Simulation summary

Within r2SCAN meta-GGA, DyCo3B2 in P6/mmm, No. 191 (remark: 4f moments left out) is found to have a magnetic moment per atom of 0.00 μ_B/atom. In the lab, it shows a saturation moment per atom of 1.267 μB (5 K, SQUID magnetometry).